Simulation summary

| formula | symmetry | case | theory | remark | result | measured |
|---|---|---|---|---|---|---|
| orthorhombic CBrN | #59 | lattice fixed to that of CIN | HSE06+BSE | - | Eb^exc of the direct-exciton ground state 3.137 eV; excitation energy of the lowest-lying bright excitonic state 3.458 eV; BSE refractive index at 589 nm 1.669 | - |
| LaCoH6 | R-3m | - | HSE06+BSE | doubtful | Eb^exc of the direct-exciton ground state 0.643 eV; BSE refractive index at 589 nm 2.719 | - |
| antifluorite Li2O | - | ε_biax = +0.8% in the (110) plane | HSE06+BSE | - | Eb^exc of the direct-exciton ground state 0.953 eV; excitation energy of the lowest-lying bright excitonic state 6.099 eV; BSE refractive index at 589 nm 1.814 | unstrained Li2O (Fm-3m): refractive index = 1.644 (at 589 nm, handbook value) |
| trigonal In2TiF6 | #164 | - | HSE06+BSE | - | Eb^exc of the direct-exciton ground state 1.029 eV; excitation energy of the lowest-lying bright excitonic state 3.051 eV; BSE refractive index at 589 nm 2.163 | - |
| rock-salt CaO | Fm-3m | - | HSE06+BSE | - | Eb^exc of the direct-exciton ground state 0.473 eV; excitation energy of the lowest-lying bright excitonic state 5.215 eV; BSE refractive index at 589 nm 2.005 | refractive index = 1.84 (lime, average index) |
| monoclinic C4Cl6 | #12 | - | HSE06+BSE | - | Eb^exc of the direct-exciton ground state 2.364 eV; excitation energy of the lowest-lying bright excitonic state 4.071 eV; BSE refractive index at 589 nm 1.742 | - |
| orthorhombic CF4 | #36 | - | HSE06+BSE | - | Eb^exc of the direct-exciton ground state 3.591 eV; excitation energy of the lowest-lying bright excitonic state 9.152 eV; BSE refractive index at 589 nm 1.332 | - |
| Rb2O8IBr | I-4m2 | - | HSE06+BSE | - | Eb^exc of the direct-exciton ground state 3.176 eV; excitation energy of the lowest-lying bright excitonic state 2.902 eV | - |
| triclinic IF3 | #2 | - | HSE06+BSE | - | Eb^exc of the direct-exciton ground state 2.013 eV | - |
| rhombohedral MgO | #160 | - | HSE06+BSE | - | Eb^exc of the direct-exciton ground state 0.521 eV; excitation energy of the lowest-lying bright excitonic state 4.727 eV; BSE refractive index at 589 nm 1.794 | MgO (Fm-3m): exciton binding energy = 89 meV, refractive index = 1.735 (at 589 nm) |
| monoclinic PNO2F6 | #12 | P = 2 GPa | G0W0+BSE | - | Eb^exc of the direct-exciton ground state 3.159 eV; excitation energy of the lowest-lying bright excitonic state 7.642 eV; BSE refractive index at 589 nm 1.401 | - |
| monoclinic SrAuO2 | #12 | - | HSE06+BSE | - | Eb^exc of the direct-exciton ground state 1.109 eV | - |
| cubic Zr3GeO8 | #215 | - | G0W0+BSE | - | Eb^exc of the direct-exciton ground state 0.796 eV; excitation energy of the lowest-lying bright excitonic state 4.987 eV; BSE refractive index at 589 nm 2.240 | - |
| monoclinic Ca2Nb2O7 | #12 | ε_biax = -1% in the (001) plane | HSE06+BSE | - | Eb^exc of the direct-exciton ground state 1.558 eV; excitation energy of the lowest-lying bright excitonic state 4.338 eV; BSE refractive index at 589 nm 1.977 | unstrained Ca2Nb2O7 (phase not stated): refractive index = 2.16 (single crystal, middle principal value) |
| hexagonal CsLiMoO4 | #173 | - | HSE06+BSE | - | Eb^exc of the direct-exciton ground state 3.072 eV; excitation energy of the lowest-lying bright excitonic state 3.467 eV; BSE refractive index at 589 nm 1.749 | - |
| orthorhombic HfSiO4 | #65 | - | HSE06+BSE | - | Eb^exc of the direct-exciton ground state 0.492 eV; BSE refractive index at 589 nm 2.018 | - |
| orthorhombic BaBF5 | #31 | ε_biax = +1.5% in the (001) plane | HSE06+BSE | - | Eb^exc of the direct-exciton ground state 2.076 eV; excitation energy of the lowest-lying bright excitonic state 7.703 eV; BSE refractive index at 589 nm 1.508 | - |
| cubic Fr2KScI6 | #225 | - | HSE06+BSE | - | Eb^exc of the direct-exciton ground state 1.371 eV; excitation energy of the lowest-lying bright excitonic state 2.589 eV | - |
| tetragonal Li2TlPO4 | #121 | -0.5% uniaxial strain parallel to [100] | HSE06+BSE | - | Eb^exc of the direct-exciton ground state 0.575 eV; excitation energy of the lowest-lying bright excitonic state 3.950 eV; BSE refractive index at 589 nm 2.132 | - |
| Ba2SnTiO6 | Fm-3m | -1.5% uniaxial strain along [110] | G0W0+BSE | - | Eb^exc of the direct-exciton ground state 0.735 eV; BSE refractive index at 589 nm 2.288 | - |
| H8PNF2 | F-43m | - | G0W0+BSE | - | Eb^exc of the direct-exciton ground state 1.318 eV; excitation energy of the lowest-lying bright excitonic state 7.234 eV; BSE refractive index at 589 nm 1.701 | - |
| monoclinic Sr2LuAsO6 | #12 | - | HSE06+BSE | doubtful | Eb^exc of the direct-exciton ground state 0.713 eV; BSE refractive index at 589 nm 2.005 | - |
| rhombohedral CaS2C2O6H6 | #148 | - | HSE06+BSE | - | Eb^exc of the direct-exciton ground state 1.535 eV; excitation energy of the lowest-lying bright excitonic state 5.821 eV; BSE refractive index at 589 nm 1.556 | - |
| hexagonal SrSiTeO6 | #188 | lattice fixed to that of BaSiTeO6 | HSE06+BSE | - | Eb^exc of the direct-exciton ground state 1.139 eV; BSE refractive index at 589 nm 1.871 | - |